Computed values

- TaSe2 (space group R-3m): r²SCAN+rVV10 energy above hull 31 meV/atom, cohesive energy 5.49 eV/atom, states at Fermi level 0.54 per eV per atom, unenhanced Sommerfeld coefficient 3.81 mJ/(mol K²), density 8.41 g/cm³, formation energy with spin-orbit coupling -0.903 eV/atom; vs lab value: TaSe2 (2H, P63/mmc): density = 8.669 g/cm³; TaSe2 (P63/mmc): Sommerfeld coefficient = 4.5 mJ/(mol K²) (with the Fermi surface partly gapped by charge-density waves, from the heat capacity)
- Rb4NaNp3Se8 (space group R-3m): r²SCAN+rVV10 energy above hull 17 meV/atom, cohesive energy 4.19 eV/atom, states at Fermi level 0.30 per eV per atom, unenhanced Sommerfeld coefficient 11.2 mJ/(mol K²), density 5.69 g/cm³, formation energy with spin-orbit coupling -1.625 eV/atom
- Mg6Ni (space group P-1): DFT-r2SCAN energy above hull 31 meV/atom, cohesive energy 2.15 eV/atom, states at Fermi level 0.31 per eV per atom, unenhanced Sommerfeld coefficient 5.04 mJ/(mol K²), density 2.47 g/cm³
- Ge (space group I4/mmm): DFT-r2SCAN energy above hull 102 meV/atom, cohesive energy 3.78 eV/atom, states at Fermi level 0.014 per eV per atom, unenhanced Sommerfeld coefficient 0.03 mJ/(mol K²), density 4.98 g/cm³; vs lab value: Ge (Fd-3m): cohesive energy = 3.88 eV per atom (sublimation energy); Ge (diamond cubic, Fd-3m): density = 5.35 g/cm³ (given as specific gravity)
- Ce3Cr2N6 (space group I4/mmm): DFT-r2SCAN energy above hull 0.0 meV/atom, cohesive energy 5.67 eV/atom, states at Fermi level 0.63 per eV per atom, unenhanced Sommerfeld coefficient 16.2 mJ/(mol K²), density 7.33 g/cm³
- LaIn2Bi (space group P4/mmm): r²SCAN+rVV10 energy above hull 19 meV/atom, cohesive energy 3.65 eV/atom, states at Fermi level 0.48 per eV per atom, unenhanced Sommerfeld coefficient 4.52 mJ/(mol K²), density 8.52 g/cm³, formation energy with spin-orbit coupling -0.629 eV/atom
- Sr2Pd3Ga4Ge (space group P-4m2): DFT-r2SCAN energy above hull 53 meV/atom, cohesive energy 3.78 eV/atom, states at Fermi level 0.48 per eV per atom, unenhanced Sommerfeld coefficient 11.4 mJ/(mol K²), density 6.97 g/cm³
- Pt4Zn3In (space group I4/mmm): DFT-r2SCAN energy above hull 37 meV/atom, cohesive energy 4.29 eV/atom, states at Fermi level 0.20 per eV per atom, unenhanced Sommerfeld coefficient 3.68 mJ/(mol K²), density 15.11 g/cm³, formation energy with spin-orbit coupling -0.558 eV/atom
- CrRuO4 (space group I41md): r²SCAN+U energy above hull 0.0 meV/atom, states at Fermi level 0.07 per eV per atom, unenhanced Sommerfeld coefficient 0.90 mJ/(mol K²), density 5.86 g/cm³
- SnSbTe4 (space group C2/m): r²SCAN+rVV10 energy above hull 59 meV/atom, cohesive energy 2.81 eV/atom, states at Fermi level 0.51 per eV per atom, unenhanced Sommerfeld coefficient 7.20 mJ/(mol K²), density 6.66 g/cm³, formation energy with spin-orbit coupling -0.093 eV/atom
- MgIrPtZn (space group F-43m): DFT-r2SCAN energy above hull 60 meV/atom, cohesive energy 4.51 eV/atom, states at Fermi level 0.27 per eV per atom, unenhanced Sommerfeld coefficient 2.52 mJ/(mol K²), density 13.88 g/cm³, formation energy with spin-orbit coupling -0.486 eV/atom
- Sr2MnCrCmO7 (space group I4mm): r²SCAN+U energy above hull 32 meV/atom, states at Fermi level 0.17 per eV per atom, unenhanced Sommerfeld coefficient 0.49 ×10⁻⁴ k_B/K per atom, density 7.24 g/cm³, net moment 7.58 μB per formula unit, formation energy with spin-orbit coupling -2.834 eV/atom
- Yb3Ge5 (space group P-62m): DFT-r2SCAN energy above hull 0.0 meV/atom, cohesive energy 3.84 eV/atom, states at Fermi level 0.68 per eV per atom, unenhanced Sommerfeld coefficient 12.80 mJ/(mol K²), density 8.56 g/cm³, formation energy with spin-orbit coupling -0.674 eV/atom; vs lab value: density = 8.77 g/cm³ (Th3Pd5 type, X-ray diffraction)
- Zr10Sn3Bi3 (space group P-62m): DFT-r2SCAN energy above hull 8 meV/atom, cohesive energy 5.12 eV/atom, states at Fermi level 0.60 per eV per atom, unenhanced Sommerfeld coefficient 22.7 mJ/(mol K²), density 8.45 g/cm³, formation energy with spin-orbit coupling -0.510 eV/atom
- MoFe4 (space group I4/mmm): DFT-r2SCAN energy above hull 83 meV/atom, cohesive energy 4.78 eV/atom, states at Fermi level 0.74 per eV per atom, unenhanced Sommerfeld coefficient 8.75 mJ/(mol K²), density 8.57 g/cm³
- CeCr2IO8 (space group Cmmm): DFT-r2SCAN energy above hull 244 meV/atom, cohesive energy 4.75 eV/atom, states at Fermi level 0.16 per eV per atom, unenhanced Sommerfeld coefficient 4.6 mJ/(mol K²), density 5.80 g/cm³, formation energy with spin-orbit coupling -1.835 eV/atom
- Nb14RuIr (space group Cmmm): DFT-r2SCAN energy above hull 22 meV/atom, cohesive energy 6.64 eV/atom, states at Fermi level 0.84 per eV per atom, unenhanced Sommerfeld coefficient 31.8 mJ/(mol K²), density 9.52 g/cm³, formation energy with spin-orbit coupling -0.176 eV/atom
- La6SnSe5 (space group C2/m): r²SCAN+rVV10 energy above hull 2 meV/atom, cohesive energy 5.59 eV/atom, states at Fermi level 0.47 per eV per atom, unenhanced Sommerfeld coefficient 13.4 mJ/(mol K²), density 6.34 g/cm³, formation energy with spin-orbit coupling -2.062 eV/atom
- Sc2Zr3Al3 (space group Pm): DFT-r2SCAN energy above hull 98 meV/atom, cohesive energy 4.83 eV/atom, states at Fermi level 0.60 per eV per atom, unenhanced Sommerfeld coefficient 11.28 mJ/(mol K²), density 4.50 g/cm³
- Pa2Ru3Si (space group R-3m): DFT-r2SCAN energy above hull 0.0 meV/atom, cohesive energy 6.77 eV/atom, states at Fermi level 1.04 per eV per atom, unenhanced Sommerfeld coefficient 14.64 mJ/(mol K²), density 12.88 g/cm³, formation energy with spin-orbit coupling -0.741 eV/atom
- L12 Pt3Sn (space group Pm-3m): DFT-r2SCAN energy above hull 0.0 meV/atom, cohesive energy 5.47 eV/atom, states at Fermi level 0.30 per eV per atom, unenhanced Sommerfeld coefficient 2.84 mJ/(mol K²), density 17.92 g/cm³, formation energy with spin-orbit coupling -0.351 eV/atom; vs lab value: formation enthalpy = -200 kJ/mol (at 298 K, by direct calorimetry)
- Cr3SnN (space group P-4m2): DFT-r2SCAN energy above hull 103 meV/atom, cohesive energy 3.94 eV/atom, states at Fermi level 0.55 per eV per atom, unenhanced Sommerfeld coefficient 6.55 mJ/(mol K²), density 6.92 g/cm³, formation energy with spin-orbit coupling -0.242 eV/atom
- ordered Mg0.375Zn0.625 (space group Cmmm): DFT-r2SCAN energy above hull 132 meV/atom, cohesive energy 1.58 eV/atom, states at Fermi level 0.29 per eV per atom, unenhanced Sommerfeld coefficient 0.68 mJ/(mol K²), density 5.01 g/cm³
- Y4NiGa12 (space group Im-3m): DFT-r2SCAN energy above hull 30 meV/atom, cohesive energy 3.84 eV/atom, states at Fermi level 0.17 per eV per atom, unenhanced Sommerfeld coefficient 7.0 mJ/(mol K²), density 6.70 g/cm³
- La2Pd3Ga4Ge (space group P-4m2): DFT-r2SCAN energy above hull 47 meV/atom, cohesive energy 4.35 eV/atom, states at Fermi level 0.56 per eV per atom, unenhanced Sommerfeld coefficient 13.1 mJ/(mol K²), density 7.97 g/cm³
- BaAl2GeSi (space group P3m1): DFT-r2SCAN energy above hull 23 meV/atom, cohesive energy 3.96 eV/atom, states at Fermi level 0.09 per eV per atom, unenhanced Sommerfeld coefficient 1.10 mJ/(mol K²), density 3.95 g/cm³
- Y2Mo4Cu3C3 (space group C2/c): DFT-r2SCAN energy above hull 72 meV/atom, cohesive energy 5.64 eV/atom, states at Fermi level 0.50 per eV per atom, unenhanced Sommerfeld coefficient 14.0 mJ/(mol K²), density 7.71 g/cm³
- ZrNiBi (space group F-43m): DFT-r2SCAN energy above hull 88 meV/atom, cohesive energy 4.58 eV/atom, states at Fermi level 0.65 per eV per atom, unenhanced Sommerfeld coefficient 4.59 mJ/(mol K²), density 9.81 g/cm³, formation energy with spin-orbit coupling -0.328 eV/atom
- Sc2ZrPd (space group P4/mmm): DFT-r2SCAN energy above hull 65 meV/atom, cohesive energy 4.89 eV/atom, states at Fermi level 0.81 per eV per atom, unenhanced Sommerfeld coefficient 7.64 mJ/(mol K²), density 5.72 g/cm³
- NdRhIn (space group P-62m): DFT-r2SCAN energy above hull 6 meV/atom, states at Fermi level 0.71 per eV per atom, unenhanced Sommerfeld coefficient 5.04 mJ/(mol K²), density 8.95 g/cm³; vs lab value: density = 9.1 g/cm³ (Fe2P type)
- Ba2NiZn3Ge4 (space group P-4m2): DFT-r2SCAN energy above hull 83 meV/atom, cohesive energy 3.25 eV/atom, states at Fermi level 0.43 per eV per atom, unenhanced Sommerfeld coefficient 10.1 mJ/(mol K²), density 6.51 g/cm³
- PaGeSe (space group I4/mmm): DFT-r2SCAN energy above hull 0.0 meV/atom, cohesive energy 5.41 eV/atom, states at Fermi level 0.79 per eV per atom, unenhanced Sommerfeld coefficient 5.55 mJ/(mol K²), density 9.57 g/cm³, formation energy with spin-orbit coupling -1.168 eV/atom